Simulation summary

Calculations on OsTbB2 (Pnma, orthorhombic) with r2SCAN yield a shear modulus of 135 GPa, a Young's modulus of 335 GPa, a Poisson ratio of 0.24, a density of 12.3 g/cm³, a hydrostatic bulk modulus of 216 GPa and a universal anisotropy index of 0.18.

Calculations on Bi2AgCl8 (P-1, triclinic) with r²SCAN+rVV10 yield a shear modulus of 3.9 GPa, a Young's modulus of 10.5 GPa, a Poisson ratio of 0.35, a density of 4.07 g/cm³, a hydrostatic bulk modulus of 9.4 GPa and a universal anisotropy index of 4.4.

With r2SCAN, we obtain for Mn5Zr2B4 (Fmmm, orthorhombic) a shear modulus of 102 GPa, a Young's modulus of 252 GPa, a Poisson ratio of 0.24, a density of 6.56 g/cm³, a hydrostatic bulk modulus of 161 GPa and a universal anisotropy index of 0.98.

With r2SCAN, we obtain for ZnCo8Fe4Mn3 (Pm-3m, cubic) a shear modulus of 109 GPa and a Young's modulus of 273 GPa.

Calculations on Mg3NiSi2O8 (R-3m) with r²SCAN+U yield a shear modulus of 124 GPa and a Young's modulus of 309 GPa.

With r2SCAN, we obtain for Ag2P2O7 (C2/m) a shear modulus of 34.1 GPa, a Young's modulus of 90.4 GPa, a Poisson ratio of 0.33, a density of 4.65 g/cm³, a hydrostatic bulk modulus of 72.0 GPa and a universal anisotropy index of 3.2.

With r2SCAN, we obtain for OsSr3O6 (P-1, triclinic) a shear modulus of 29.5 GPa, a Young's modulus of 81.3 GPa, a Poisson ratio of 0.38, a density of 6.19 g/cm³, a hydrostatic bulk modulus of 108 GPa and a universal anisotropy index of 12.

Calculations on gallium(III) sulfide (P6122, hexagonal) with r2SCAN yield a shear modulus of 25.2 GPa, a Young's modulus of 62.3 GPa, a Poisson ratio of 0.24, a density of 3.56 g/cm³, a hydrostatic bulk modulus of 38.5 GPa and a universal anisotropy index of 0.11. As measured, Ga2S3 (Cc) has a bulk modulus of 47 GPa (powder, high-pressure X-ray diffraction). As measured, Ga2S3 (monoclinic, Cc) has a density of 3.7 g/cm³ (298 K).

With r2SCAN, we obtain for mercury(II) tellurite (P-1, triclinic) a shear modulus of 16.6 GPa, a Young's modulus of 42.4 GPa, a Poisson ratio of 0.28, a density of 7.86 g/cm³, a hydrostatic bulk modulus of 31.0 GPa and a universal anisotropy index of 1.5. When HgTeO3 (phase not stated) is measured, the density is 7.66 g/cm³.

With r2SCAN, we obtain for YSr2SbO6 (P21/c, monoclinic) a shear modulus of 77.8 GPa, a Young's modulus of 198 GPa, a Poisson ratio of 0.27, a density of 5.69 g/cm³, a hydrostatic bulk modulus of 145 GPa and a universal anisotropy index of 0.12.

With r2SCAN, we obtain for ReNa4N3 (Cc, monoclinic) a shear modulus of 18.9 GPa, a Young's modulus of 49.7 GPa, a Poisson ratio of 0.32, a density of 4.07 g/cm³, a hydrostatic bulk modulus of 44.5 GPa and a universal anisotropy index of 0.59.

With r²SCAN+rVV10, we obtain for Ag2AsTeS4 (P1, triclinic) a shear modulus of 8.5 GPa, a Young's modulus of 23.3 GPa, a Poisson ratio of 0.36, a density of 4.58 g/cm³, a hydrostatic bulk modulus of 26.8 GPa and a universal anisotropy index of 3.2.

Calculations on Ga2ZnTe2Se2 (P1, triclinic) with r²SCAN+rVV10 yield a shear modulus of 25.1 GPa, a Young's modulus of 62.6 GPa, a Poisson ratio of 0.25, a density of 5.45 g/cm³, a hydrostatic bulk modulus of 41.2 GPa and a universal anisotropy index of 0.99.

With r2SCAN, we obtain for Sn2AlLiF12 (P-1, triclinic) a shear modulus of 34 GPa and a Young's modulus of 72 GPa.

With r2SCAN, we obtain for PrClF2 (P21/m, monoclinic) a shear modulus of 25 GPa and a Young's modulus of 63 GPa.

With r2SCAN, we obtain for BaBPO5 (P3221) a shear modulus of 46.7 GPa, a Young's modulus of 119 GPa, a Poisson ratio of 0.28, a density of 4.18 g/cm³, a hydrostatic bulk modulus of 87.9 GPa and a universal anisotropy index of 0.64.

Calculations on rock-salt YTe (Fm-3m) with r2SCAN yield a shear modulus of 26 GPa and a Young's modulus of 69 GPa.

Calculations on Ni2AuGe4 (R-3m) with r2SCAN yield a shear modulus of 39.1 GPa, a Young's modulus of 106 GPa, a Poisson ratio of 0.35, a density of 9.06 g/cm³, a hydrostatic bulk modulus of 121 GPa and a universal anisotropy index of 0.90.

With r²SCAN+rVV10, we obtain for ordered Cs0.75Rb0.125Na0.125Pb (Pa-3, cubic) a shear modulus of 5 GPa and a Young's modulus of 12 GPa.

With r2SCAN, we obtain for AuPdMg6 (I4/mmm, tetragonal) a shear modulus of 29.2 GPa, a Young's modulus of 74.7 GPa, a Poisson ratio of 0.28, a density of 4.85 g/cm³, a hydrostatic bulk modulus of 52.9 GPa and a universal anisotropy index of 4.9.

With r²SCAN+rVV10, we obtain for NbBS (R-3m, rhombohedral) a shear modulus of 52 GPa and a Young's modulus of 130 GPa.

Calculations on Ca2IrSn2 (C2/m) with r2SCAN yield a shear modulus of 28.6 GPa, a Young's modulus of 74.2 GPa, a Poisson ratio of 0.30, a density of 6.66 g/cm³, a hydrostatic bulk modulus of 61.0 GPa and a universal anisotropy index of 0.14.

With r2SCAN, we obtain for W2NbLa2TlO12 (C2/c, monoclinic) a shear modulus of 29 GPa and a Young's modulus of 78 GPa.

Calculations on MnCr4Te8 (R-3m) with r²SCAN+rVV10 yield a shear modulus of 20.8 GPa, a Young's modulus of 53.5 GPa, a Poisson ratio of 0.29, a density of 6.27 g/cm³, a hydrostatic bulk modulus of 41.2 GPa and a universal anisotropy index of 0.55.